GeI3Br4 (space group Amm2) / r2SCAN+rVV10 / nearest neighbours (Ge–Br): 2.28 Å / nearest neighbours (I–I): 2.91 Å
MgSnP2 (space group I-42d), C_{P} / HSE06 (remark: further charges may be stable) / transition level above valence band (0/-1): 0.35 eV / transition level below conduction band (0/-1): 1.75 eV
WMo2Se2S4 (space group P3m1) / r2SCAN with spin–orbit coupling (remark: The undoped crystal's own electrons and holes change the coefficient by 10 μV/K or more up to 10¹⁹ per cm³ at 900 K, and the second set's often at heavier doping and lower temperature too. Those values hang on the gap, and on giving electrons and holes the same relaxation time. r2SCAN usually makes a gap too narrow. HSE06 gives these bands a gap of 1.08 eV) / undoped conductivity over relaxation time (600 K): 0.0029 ×10¹⁸ per Ω m s / undoped conductivity over relaxation time (900 K): 0.062 ×10¹⁸ per Ω m s
alpha-aluminum arsenate, Al_{As} / r2SCAN with HSE06 band edges (remark: further charges may be stable) / zero phonon line (electron capture at charge -1): 1.81 eV / relaxation energy (electron capture at charge -1): 1.12 eV / mean phonon energy (electron capture at charge -1): 77 meV / lower bound on the Huang Rhys factor (electron capture at charge -1): 14.5 / classical barrier to nonradiative capture (electron capture at charge -1): 0.11 eV
Ni6RuPt (space group P4/mmm) / r2SCAN / Curie temperature: 894 K / mean field temperature: 1390 K / Curie Weiss temperature: 1350 K / magnon bandwidth: 1170 meV
Fr2TlInF6 (space group Fm-3m) / r2SCAN / mean electron mass: 0.91 electron masses
Na3Mn2ZrSe6 (space group C2/m) / r2SCAN / magnetisation: 0.39 T / spin polarisation at Fermi level: 100 %
indium(I) tetrafluoroborate (space group Pnma), (001) facet, top layer F, then F and In, from the bulk band edges / r2SCAN / surface ionization energy: 7.16 eV
CrAt2 (space group C2/m) / r2SCAN+rVV10 shifted to the HSE06 gap / theoretical onset above band gap: 0.17 eV / onset of direct absorption at 10 per μm: 2.15 eV / efficiency of an ideal solar cell 0.5 μm thick by direct absorption: 18.4 %
Ac(OH)Br2 (space group P2_1/m) / HSE06 / theoretical band gap: 5.30 eV
La3Pt4Al2 (space group C2/m) / r2SCAN / reflectance (450 nm): 44 % / reflectance (550 nm): 50 % / reflectance (633 nm): 55 % / reflectance (650 nm): 56 %
GdPuBr6 (space group C2) / r2SCAN+rVV10 / field gradient Vzz (Gd): 2.46 ×10²¹ V/m² / field gradient's asymmetry (Gd): 0.13 / quadrupole coupling size (Gd): 75.4 MHz / highest NQR line (Gd): 37.8 MHz
ZnO(10-10) (P6_3mc)/Al2O3(01-12) (R-3c) heterostructure / r2SCAN+rVV10 with HSE06 band edges / valence offset (film less substrate): 1.48 eV / conduction offset (film less substrate): -4.19 eV [measured: the interface of ZnO with Al2O3: valence band offset 0 eV (in size, ZnO is Al-doped)]
indium monosulfide (space group P6_3/mmc) / r2SCAN+rVV10 / electron density of states mass: 0.18 m_e / effective density of conduction states at 300 K: 2e+18 per cm³ / distance to the next conduction band: 0.78 eV / hole mass: 0.43 m_e / hole density of states mass: 0.90 m_e / effective density of valence states at 300 K: 2.1e+19 per cm³
Sr(SCN)2 (space group C2/c), neutral Sr vacancy, Sr-rich / r2SCAN / unrelaxed formation energy: 9.49 eV / change of net moment: 2 μB
cubic strontium fluoride / OFR2 / volume: 15.9 Å³ per atom [measured: volume 15.54 Å³/atom (diffraction)]
SrAu2Ga5 (space group Immm) / r2SCAN / theoretical band gap with spin-orbit coupling: 0.00 eV
Sr2AlAsO6 (space group Fm-3m), uniaxially strained by +1% along [111] / r2SCAN+D3(BJ)-ATM / lowest optical phonon at the zone centre (negative if imaginary): 125.4 cm⁻¹ / mean electronic relative permittivity: 3.804 / long-wavelength refractive index (mean over directions): 1.950 / birefringence (extraordinary less ordinary index): 0.004
Ti2Co6B (space group Fm-3m), (110) facet, top layer 2 Co, then Ti2Co2B / r2SCAN / moment within spheres of topmost atoms (Co): 1.73 μB / moment within spheres of topmost atoms (Ti): 0.66 μB
Rh2AgCu3 (space group P4/mmm) / PBEsol / Drude plasma energy (along c): 4.341 eV / resistivity times mean free path, ρλ (mean over directions): 7.283 10⁻¹⁶ Ω m² / resistivity times mean free path, ρλ (in the basal plane): 5.858 10⁻¹⁶ Ω m² / resistivity times mean free path, ρλ (along c): 14.18 10⁻¹⁶ Ω m² / Poisson's ratio (Hill average): 0.365 / longitudinal speed of sound in a polycrystal: 4.924 km/s
Zn4SSe2Te (space group P-4m2) / PET-OMat-S (machine-learned potential) / lowest optical phonon at the zone centre (negative if imaginary): 49.52 cm⁻¹
K3SnF9 (space group C2/c) / r2SCAN / mean Bader basin volume (K): 19.3 Å³ / mean Bader basin volume (Sn): 9.3 Å³ / mean Bader basin volume (F): 16.3 Å³
MoS0.743Se1.257 (space group R3m), random solid solution / HSE06 / theoretical band gap with spin-orbit coupling: 1.43 eV / theoretical least direct gap: 1.99 eV / theoretical gap bowing: 0.00 eV
tellurium-I, negative charge carriers (e⁻) / r2SCAN with spin–orbit coupling (remark: The undoped crystal's own electrons and holes change the coefficient by 10 μV/K or more up to 10¹⁹ per cm³ at 600 K and up to 10²⁰ at 900 K, and the second set's often at heavier doping and lower temperature too. Those values, of which some even have their sign reversed, hang on the gap, and on giving electrons and holes the same relaxation time. r2SCAN usually makes a gap too narrow. HSE06 gives these bands a gap of 0.37 eV) / highest power factor over relaxation time (with a coefficient of at least 100 microvolt per K, 300 K): 36 ×10¹⁰ W/(m K² s)
Cs2LaScCd2S6 (space group C2/m), superlattice, 1/1 stacking / PBEsol / energy of formation: -1.41 eV per atom
sodium arsenide (space group P6_3/mmc), Ca_{Na}, 4f site at (1/3, 2/3, 0.58) / DD-RSH-CAM (remark: further charges may be stable) / transition level above valence band (+1/0): 1.07 eV / transition level below conduction band (+1/0): 0.00 eV
La3AsO6 (space group Cmc21) / r2SCAN (remark: has imaginary modes) / most imaginary phonon frequency: -61 cm-1 / highest phonon frequency: 701 cm-1 / highest longitudinal phonon frequency at gamma: 699 cm-1
Ba2Ag3InBi4 (space group P-4m2) / r2SCAN+rVV10 / colour CIELAB (L*): 75 / colour CIELAB (a*): 0.00 / colour CIELAB (b*): -1 / colour CIELAB (C*): 1
amorphous B0.58Mg0.42O0.815N0.317 / r2SCAN (remark: a learned potential made the glass) / static dielectric constant: 7.585
V2CoRuAs2 (space group P2_1/m) / r2SCAN / largest atomic moment: 1.80 μB / magnetisation: 0.00 T / lead of parallel spins over the best other order: -124 meV per magnetic atom
Li2Sr5Ca10Si4S18 (space group R-3m) / HSE06 / theoretical band gap: 1.44 eV
Nb2Mn3Ni (space group P6_3/mmc) / r2SCAN / quadrupole coupling size (Mn): 8.54 MHz / highest NQR line (Mn): 2.31 MHz / field gradient Vzz (Ni): -1.10 ×10²¹ V/m² / field gradient's asymmetry (Ni): 0.73 / quadrupole coupling size (Ni): 4.31 MHz / highest NQR line (Ni): 2.34 MHz